First-principles data

- tetragonal BiLa5As4 in #139: r2SCAN+rVV10 distance to the convex hull 38 meV per atom, cohesive energy E_c 5.28 eV/atom, D(E_F) 0.06 per eV per atom, γ_band 1.4 mJ/(mol K²), calculated density 6.48 g/cm³, SOC-corrected formation energy -1.695 eV/atom
- Sr2Ni5Ga4 in Fmmm: DFT (r2SCAN) distance to the convex hull 31 meV per atom, cohesive energy E_c 3.86 eV/atom, D(E_F) 0.52 per eV per atom, γ_band 13.4 mJ/(mol K²), calculated density 6.62 g/cm³
- monoclinic Cr3Hf2Si4 in #14: DFT (r2SCAN) distance to the convex hull 0.0 meV per atom, cohesive energy E_c 5.18 eV/atom, D(E_F) 0.31 per eV per atom, γ_band 6.57 mJ/(mol K²), calculated density 8.15 g/cm³, SOC-corrected formation energy -0.525 eV/atom
- SrLaAgTe2Se in Cmcm: r2SCAN+rVV10 heat capacity C_v at 50 K 80.4 J/(mol K), heat capacity C_v at 100 K 124.8 J/(mol K), heat capacity C_v at 200 K 142.8 J/(mol K), heat capacity C_v at 298 K 146.4 J/(mol K), heat capacity C_v at 600 K 148.8 J/(mol K), heat capacity C_v at 1000 K 149.4 J/(mol K)
- amorphous Ge11Si5Te68Se16: r2SCAN+rVV10 (remark: a learned potential made the glass) vibrational entropy at 300 K 5.68 k_B per atom, zero-point energy per atom 21.8 meV per atom
- Sr2CoGe in R3m: PBEsol+DMFT linear specific heat coefficient γ 14.096 mJ/(mol K²)
- tetragonal Cu2Ag2O3 in #141: DFT (r2SCAN) phonon contribution to the entropy (T = 50 K) 28.0 J/(mol K), phonon contribution to the entropy (T = 100 K) 70.0 J/(mol K), phonon contribution to the entropy (T = 200 K) 139.3 J/(mol K), phonon contribution to the entropy (T = 298 K) 193.2 J/(mol K), phonon contribution to the entropy (T = 600 K) 302.4 J/(mol K), phonon contribution to the entropy (T = 1000 K) 388.5 J/(mol K)
- orthorhombic TaAgS3 in #63: DFT (r2SCAN) distance to the convex hull 11 meV per atom, cohesive energy E_c 4.74 eV/atom, D(E_F) 0.012 per eV per atom, γ_band 0.15 mJ/(mol K²), calculated density 6.86 g/cm³, SOC-corrected formation energy -0.794 eV/atom; vs measured: TaAgS3 (phase not stated): density = 6.82 g/cm³ (orthorhombic, layered)
- orthorhombic PbSi5 in #44: DFT (r2SCAN) lowest optical-branch frequency at the BZ center (negative for an imaginary mode) 74.82 cm-1, mean linear expansion coefficient α at 300 K 3.414 ppm/K, Grüneisen γ(300 K) 0.528, heat capacity C_p at 300 K 125.82 J/(mol K), entropy at 298.15 K 149.34 J/(mol K)
- ilmenite-type MgGeO3 in #148: PET-OMAD-S (machine-learned potential) mean linear expansion coefficient α at 300 K 7.328 ppm/K, linear thermal expansivity normal to the c-axis at 300 K 7.505 ppm/K, CTE ∥ c at 300 K 6.975 ppm/K, Grüneisen γ(300 K) 1.232, heat capacity C_p at 300 K 90.75 J/(mol K), entropy at 298.15 K 72.25 J/(mol K); vs measured: linear thermal expansion coefficient = 7.77 10⁻⁶/K (333 K, X-ray powder diffraction), linear thermal expansion coefficient = 6.84 10⁻⁶/K (in the basal plane, 315 K, X-ray powder diffraction); MgGeO3 (phase not stated): standard entropy = 70.5 J/(mol K) (298 K)
- triclinic Fe2(C2O4)(HPO4)2·2H2O in #2: r2SCAN+U+rVV10 heat capacity C_v at 50 K 49 J/(mol K), heat capacity C_v at 100 K 138 J/(mol K), heat capacity C_v at 200 K 268 J/(mol K), heat capacity C_v at 298 K 354 J/(mol K), heat capacity C_v at 600 K 491 J/(mol K), heat capacity C_v at 1000 K 562 J/(mol K)
- tetragonal MnNiCuO4 in #95: a learned potential, harmonic, at constant volume, without any electrons' part, on a structure that the potential relaxed and DFT didn't harmonic heat capacity at 298 K by a learned potential 132.3 J/(mol K)
- SrAl2Ge2 in P-3m1: DFT (r2SCAN) equilibrium volume at 300 K 23.40 Å3/atom, density ρ at T = 300 K 4.07 g/cm³, B_static 61 GPa, bulk modulus K at T = 0 K 60 GPa, bulk modulus K at T = 300 K 58 GPa, C_p(300 K) 117.5 J/(mol K)
- anti-CdI2-type Ti2O: PBEsol+DMFT linear specific heat coefficient γ 2.955 mJ/(mol K²)
- hexagonal CuY8 in #189: DFT (r2SCAN) distance to the convex hull 21 meV per atom, cohesive energy E_c 4.13 eV/atom, D(E_F) 0.51 per eV per atom, γ_band 10.71 mJ/(mol K²), calculated density 4.69 g/cm³
- tetragonal RuSmAsO in #129: DFT (r2SCAN) heat capacity C_v at 50 K 22.0 J/(mol K), heat capacity C_v at 100 K 49.6 J/(mol K), heat capacity C_v at 200 K 78.0 J/(mol K), heat capacity C_v at 298 K 88.4 J/(mol K), heat capacity C_v at 600 K 96.4 J/(mol K), heat capacity C_v at 1000 K 98.4 J/(mol K)
- hexagonal Co3MgB2 in #181: DFT (r2SCAN) distance to the convex hull 8 meV per atom, cohesive energy E_c 4.91 eV/atom, D(E_F) 0.34 per eV per atom, γ_band 4.74 mJ/(mol K²), calculated density 6.27 g/cm³
- tetragonal GaZn2 in #139: DFT (r2SCAN) distance to the convex hull 59 meV per atom, cohesive energy E_c 1.87 eV/atom, D(E_F) 0.22 per eV per atom, γ_band 1.59 mJ/(mol K²), calculated density 6.95 g/cm³
- trigonal Rh7Co2 in #162: DFT (r2SCAN) distance to the convex hull 43 meV per atom, cohesive energy E_c 5.25 eV/atom, D(E_F) 1.05 per eV per atom, γ_band 22.32 mJ/(mol K²), calculated density 11.65 g/cm³
- hexagonal InPtTi in #194: PBEsol+DMFT linear specific heat coefficient γ 6.264 mJ/(mol K²)
- trigonal Ho2O2CN2 in #164: a learned potential, harmonic, at constant volume, without any electrons' part, on a structure that the potential relaxed and DFT didn't harmonic heat capacity at 298 K by a learned potential 126.7 J/(mol K)
- orthorhombic InEu2 in #62: DFT (r2SCAN) distance to the convex hull 0.0 meV per atom, cohesive energy E_c 2.71 eV/atom, D(E_F) 1.43 per eV per atom, γ_band 10.08 mJ/(mol K²), calculated density 6.86 g/cm³
- MoB2 in R-3m, spin-orbit: if heavy: r2SCAN with the coupling to phonons electronic heat capacity coefficient calculated with r2SCAN, after any correction for spin-orbit interaction 1.00 mJ/(mol K²); vs measured: MoB2 (phase not stated): Sommerfeld coefficient = 3.39 mJ/(mol K²)
- Sr2Ni3PdGe4 in P-4m2: DFT (r2SCAN) distance to the convex hull 45 meV per atom, cohesive energy E_c 4.25 eV/atom, D(E_F) 0.53 per eV per atom, γ_band 12.6 mJ/(mol K²), calculated density 6.97 g/cm³